Calculated properties

[r²SCAN] FeRhGe2 in Pmc21: PDOS(E_F) of iron 3d orbitals per eV per atom of Fe = 0.83, PDOS(E_F) of rhodium 4d orbitals per eV per atom of Rh = 0.38, PDOS(E_F) of germanium 4s orbitals per eV per atom of Ge = 0.039, PDOS(E_F) of germanium 4p orbitals per eV per atom of Ge = 0.18
[r2SCAN+U] CrYTeO₆ in P3̄1c, no. 163: upper limit of the phonon spectrum = 744 cm-1, phonon band centre = 399 cm-1, Debye temperature from the mean lattice vibrational frequency = 765 K, largest gap in the phonon spectrum = 64 cm-1, zero-point vibrational energy (ZPVE) = 74.2 meV/atom, mass-specific isochoric heat capacity at 298 K = 0.446 J g⁻¹ K⁻¹
[r2SCAN+rVV10] antimony triselenide in C2/m, no. 12: average Sb Bader charge = 0.97 e, average Se Bader charge = -0.65 e
[r²SCAN] PtRhZr₆ in R3̄, no. 148: reflectivity at 450 nm = 62 %, reflectivity at 550 nm = 69 %, reflectivity at 633 nm = 64 %, reflectivity at 650 nm = 64 %
[r2SCAN+rVV10] CaZn₂B₂O₆ in P3̄, no. 147 (remark: elastically unstable): stiffness coefficient c15 = -4.9 GPa
[PBEsol+DMFT at 600 K with a fixed double counting] Li6Nb4Mn5H30 in Imm2: DMFT magnetic-ion character of the band-edge states (lesser of the two edge values, 0 if there is no gap or a broad band defines it) = 0.00 %
[r2SCAN+U] Fe₄NiZnO₈ in R3m, no. 160: average Zn Bader charge = 1.34 e, average Ni Bader charge = 1.32 e, average Fe Bader charge = 1.90 e, average O Bader charge = -1.28 e
[HSE06] amorphous LaAlO3, Al on La's site (remark: this method missed its lab check; a learned potential made the glass; only 3 of 6 sites gave a value): standard deviation of the site distribution of vertical levels for the -1 to 0 transition, referenced to the valence band top = 0.26 eV
[r²SCAN] RbC₄N₅ in P2₁/c, no. 14: optical dielectric constant = 2.40, ionic permittivity = 1.57, n = 1.55, birefringence δ = 0.248, sub-bandgap reflectance = 0.046, high-frequency polarizability α_∞ = 13.1 Å³ per formula unit
[r²SCAN] Ta2NiAl3 in R-3m (remark: metallic, and in good metals electrons carry most of the heat): electronic thermal conductivity κ_e at 300 K estimated using the Wiedemann-Franz law = 34 W m⁻¹ K⁻¹, B/G = 1.38, longitudinal sound velocity v_L = 6.16 km/s, v_t = 3.74 km/s, mean sound velocity v_m = 4.13 km/s, Debye temperature (Θ_D) = 503 K, minimum lattice contribution to the thermal conductivity = 1.3 W m⁻¹ K⁻¹
[r²SCAN] SnPd₆Ba₂Si in C2/m, no. 12: Sn 5p electron count per atom (filled states) = 3.1, barycentre of the filled part of the Sn 5p band referenced to the Fermi energy = -2.77 eV, Si 3p electron count per atom (filled states) = 2.9, barycentre of the filled part of the Si 3p band referenced to the Fermi energy = -3.44 eV
[r²SCAN] La8IrGe2 in C2/m: shortest La–Ir distance = 2.85 Å, shortest La–Ge distance = 3.13 Å
[MACE-MPA-0 (machine-learned potential)] Ga₅N₄P in I4̄m2, no. 119: softest optical mode frequency at q = 0 (negative if unstable) = 81.53 cm-1
[BEEF-vdW] SnZnTe₂ in R3̄m, no. 166: E_f = -0.2 eV/atom
[PBEsol] NiV₅Nb₆ in Immm, no. 71: bulk elastic modulus = 189 GPa
[PBEsol] Ni₃ZrSi₂ in P6/mmm, no. 191: bulk elastic modulus = 196 GPa
[r²SCAN] LaIrPdP2 in P4/nmm: free-carrier plasma frequency = 4.27 eV, root-mean-square Fermi velocity = 5.99 ×10⁵ m/s, figure of merit ρ_0λ = 16.6 ×10⁻¹⁶ Ω m², ω_p,min = 2.70 eV, plasma frequency along the direction where it is highest = 4.87 eV, product of resistivity and electron mean free path along the most favourable axis = 12.6 ×10⁻¹⁶ Ω m²
[HSE06] wurtzite magnesium telluride in P6₃mc, no. 186, Ni atom occupying a Mg lattice site: (−/0) level relative to the valence band maximum = 1.85 eV, (−/0) level's depth below the conduction band minimum = 1.52 eV
[HSE06] Pa₃TeBr₇ in P3m1, no. 156: calculated VBM–CBM gap = 0.6 eV
[HSE06] Sn₄Cu₃CaO₁₂ in Im3̄, no. 204: calculated minimum direct band gap = 3.16 eV, calculated band gap including spin-orbit coupling = 3.15 eV
[r²SCAN] aluminum selenide in Cc, no. 9: calculated minimum direct band gap = 2.54 eV; vs measured: band gap = 3.1 eV
[r²SCAN] Ni₄YAs₂ in P4₂/mnm, no. 136: principal EFG component V_zz at the Y site = -2.74 ×10²¹ V/m², yttrium electric field gradient (EFG) asymmetry parameter = 0.27, principal EFG component V_zz at the Ni site = -1.62 ×10²¹ V/m², nickel electric field gradient (EFG) asymmetry parameter = 0.01, magnitude of C_Q(Ni) = 6.36 MHz, Ni NQR frequency ν_NQR (highest line) = 3.18 MHz
[r2SCAN with spin–orbit coupling] AuBr₂ in P1̄, no. 2: spin-splitting energy ΔE (VB) = 0.00 meV, valence-band linear Rashba/Dresselhaus spin-splitting coefficient = 0.00 eV Å, conduction-band spin splitting = 0.00 meV, spin-splitting strength α in the conduction band = 0.00 eV Å
[r²SCAN] YAG garnet: centre wavenumber of the strongest Raman band = 783 cm-1, percent area of the most intense Raman band = 18, scattering efficiency of the strongest Raman-active phonon = 11 ×10⁻⁹ per cm per sr, total Raman scattering efficiency = 62 ×10⁻⁹ per cm per sr, average electronic permittivity ε_el = 3.40; vs measured: electronic permittivity = 3.5 (garnet)